Q: What does HSE06 give for MnIn$_2$F$_6$ (space group #2)?
A: The calculated bandgap energy is 3.5 eV.

Q: What does PBEsol give for wurtzite InSb?
A: The V/N is 35 Å³/atom.
In experiments on InSb (F-43m), the volume is 33.85 Å³/atom (diffraction).

Q: What does r²SCAN give for a (0001)-oriented surface of CoNiSi$_4$ (space group #166) (top layer Si, then Ni)?
A: The electron work function is 4.8 eV.

Task: estimate the PBEsol result for a (121)-oriented surface of La$_4$Cu (space group #87).
Answer: specific surface energy 0.9 J/m^2

Task: estimate the r2SCAN+rVV10 result for a film of hexagonal BN(0001) on RbSmS$_2$(0001).
Answer: work per unit area to separate the interface into two free surfaces 0.20 J/m^2, shortest interfacial contact distance 3.14 angstrom and dipole-induced potential shift at the interface 0.49 eV

Task: estimate the r²SCAN result for Sr$_2$YSbO$_6$ (space group #148).
Answer: high-frequency edge of the phonon DOS 757 cm-1, average phonon frequency ⟨ω⟩ 309 cm-1, equivalent Debye temperature for the first phonon frequency moment 592 K, widest gap in the phonon density of states 89 cm-1, zero-point energy correction 57.4 meV/atom and c$_V$(298 K) 0.418 J/g·K

Q: What does r²SCAN give for V$_7$Ni$_6$ (space group #166)?
A: The PDOS(E$_F$) of vanadium 3d orbitals per eV per atom of V is 1.08 and the PDOS(E$_F$) of nickel 3d orbitals per eV per atom of Ni is 0.48.

Q: What does optB88-vdW give for Al$_3$PAsSb (space group #21)?
A: The electron band mass is 0.32 m0.

Q: What does r²SCAN give for CeCu2Ge2 (space group I4/mmm)?
A: The intensity reflection coefficient at 450 nm is 49 %, the intensity reflection coefficient at 550 nm is 50 %, the intensity reflection coefficient at 633 nm is 53 % and the intensity reflection coefficient at 650 nm is 54 %.

Task: estimate the r²SCAN result for Sc$_3$Mg$_4$Pd$_4$ (space group #71).
Answer: plasma frequency 4.03 eV, root-mean-square Fermi velocity 4.71 ×10⁵ m/s, figure of merit ρ$_{0λ}$ 15.5 ×10⁻¹⁶ Ω m², min. plasma freq. 3.90 eV, highest plasma frequency ω$_p$ in any direction 4.26 eV and ρλ product along the best axis 13.7 ×10⁻¹⁶ Ω m²

Q: What does r²SCAN give for Zr4Ru3Pd (space group Pmmm)?
A: The V/N is 18 Å³/atom.

Task: estimate the r²SCAN result for the ScSi/4H-SiC(000$\bar{1}$) metal-semiconductor junction.
Answer: interface energy per unit area 1.97 J/m^2